Calculated properties

When C15 NbCo2 (Fd-3m) ((001) in-plane biaxial strain of +1%) is calculated with SCAN, the density of states within about 0.2 eV of the Fermi energy is 1.487 states/eV per atom. We ran r2SCAN+SOC on C14H14O5 (P-1) and found that its valence-band spin-splitting energy is 0.00 meV, its valence-band spin-splitting coefficient α is 0.00 eV Å, its spin-orbit-induced spin splitting in the conduction band is 0.00 meV and its k-linear conduction-band spin-splitting coefficient is 0.00 eV Å. When Ba2Ag5Al5 (Pmmm) is calculated with r2SCAN, the formation enthalpy is -0.24 eV/atom. We ran r2SCAN on Rb2SrNp2O7 (I4/mmm) and found that its hole eff. mass (ab plane) is 2.0 m_0. When Ti3NbRu3Co (P4mm) is calculated with HSE06, the magnetic moment per atom is 0.24 Bohr magnetons per atom. We ran r2SCAN on LaAu7Zn5 (Imm2) and found that its EFG Vzz (La) is -2.33 ×10²¹ V/m², its η of the EFG at La is 0.04, its magnitude of CQ(La) is 11.6 MHz and its highest La NQR frequency is 2.49 MHz. When Ca12Bi4PN3 (Im-3m) is calculated with r2SCAN+rVV10, the B/G is 1.20, the longitudinal wave speed cL is 4.99 km s⁻¹, the shear-wave speed cs is 3.14 km s⁻¹, the average speed of sound is 3.45 km s⁻¹, the Debye temperature is 352 K and the κ_min is 0.74 W/m·K. When BaCaMgSb2 (Cmc2_1) is calculated with HSE06+SOC, the ratio of c-axis electrical conductivity to relaxation time at 300 K without doping is 5.6e-06 ×10¹⁸ per Ω m s, the ratio of c-axis electrical conductivity to relaxation time at 600 K without doping is 0.0070 ×10¹⁸ per Ω m s and the ratio of c-axis electrical conductivity to relaxation time at 900 K without doping is 0.094 ×10¹⁸ per Ω m s. We ran HSE06 on a neutral vacant Ga site (VGa) in Y3GaN (Pm-3m) (40 atoms/cell) and found that its density of states within about 0.4 eV of the Fermi energy is 0.517 states/eV per atom. We ran r2SCAN on BaLa2NbN4 (Cmcm) and found that its n(Nb 4d) per atom summed over filled states is 3.1, its barycentre of the filled part of the Nb 4d band referenced to the Fermi energy is -4.91 eV, its n(N 2p) per atom summed over filled states is 4.1 and its barycentre of the filled part of the N 2p band referenced to the Fermi energy is -3.81 eV. We ran r2SCAN+rVV10 on PtTe (R-3m) and found that its volume is 22.9 Å³/atom. Measurements on PtTe (R-3m) find a volume of 22.65 Å³/atom (diffraction). We ran GFN1-xTB (tight binding) on SnGeSi4 (P3m1) (at 1 GPa) and found that its volume is 23.6 Å³/atom. We ran r2SCAN on Cu2GaSe2S (Cc) and found that its C46 is -9.7 GPa. We ran r2SCAN on SrIrGa (P-6m2) and found that its EFG Vzz (Sr) is -6.34 ×10²¹ V/m², its η of the EFG at Sr is 0.00, its magnitude of CQ(Sr) is 46.8 MHz, its highest Sr NQR frequency is 7.80 MHz, its EFG Vzz (Ga) is 12.6 ×10²¹ V/m² and its η of the EFG at Ga is 0.00. We ran HSE06 on 4H-ZnS (P63mc) and found that its computed band gap is 3.41 eV. Experimentally, it has a band gap of 3.85 eV (4H). When Ba2RhN2 (I4/mmm) is calculated with r2SCAN, the magnetic moment per atom is 0.20 Bohr magnetons per atom. We ran r2SCAN+U+rVV10 on Fe2OsBr8 (C2/m) and found that its DOS effective mass md* of the conduction band is 4.5 m_0, its effective density of states in the conduction band at 300 K is 2.4e+20 cm⁻³, its energy of the next same-spin conduction band above the lowest conduction band is 0.16 eV, its separation between Ec↑ and Ec↓ is 1.49 eV, its valence-band hole effective mass is 3.8 m_0 and its effective hole mass for density of states calculations is 6.0 m_0. We ran r2SCAN on Ti3V3Ir2 (Pmm2) and found that its mean atoms-in-molecules (AIM) charge on Ti is 1.12 e, its mean atoms-in-molecules (AIM) charge on V is 0.65 e and its mean atoms-in-molecules (AIM) charge on Ir is -2.65 e. When ZnNiFeF6 (P4_2nm) is calculated with r2SCAN+U, the 300 K effective density of valence-band states NV is 7.1e+20 cm⁻³, the VB1–VB2 splitting in the spin channel of the VBM is 0.00 eV and the ΔE to VB top of opposite spin is 1.80 eV. We ran r2SCAN on AcSeF (P63/mmc) and found that its shear modulus is 43.1 GPa, its modulus of elasticity is 109 GPa, its Poisson ratio is 0.27, its ρ_calc is 7.73 g/cc, its bulk modulus is 75.6 GPa and its elastic anisotropy (universal index) is 0.14. When Sb2SiTe4 (R-3m) is calculated with r2SCAN+rVV10, the shear modulus is 25.1 GPa, the modulus of elasticity is 60.3 GPa, the Poisson ratio is 0.20, the ρ_calc is 6.12 g/cc, the bulk modulus is 31.6 GPa and the elastic anisotropy (universal index) is 1.4. When ZnGaAlTe2Se2 (P1) is calculated with r2SCAN+SOC, the valence-band spin-splitting energy is 0.00 meV, the valence-band spin-splitting coefficient α is 0.17 eV Å, the spin-orbit-induced spin splitting in the conduction band is 5 meV and the k-linear conduction-band spin-splitting coefficient is 0.22 eV Å. We ran r2SCAN on K3Pr2PmO6 (C2/m) (remark: 4f levels left out) and found that its energy above the convex hull is 1 meV atom⁻¹ and its ρ_calc is 4.95 g/cc. We ran r2SCAN on a (111)-oriented surface of AuV47N24 (Cm) and found that its specific surface energy is 2.49 J/m2.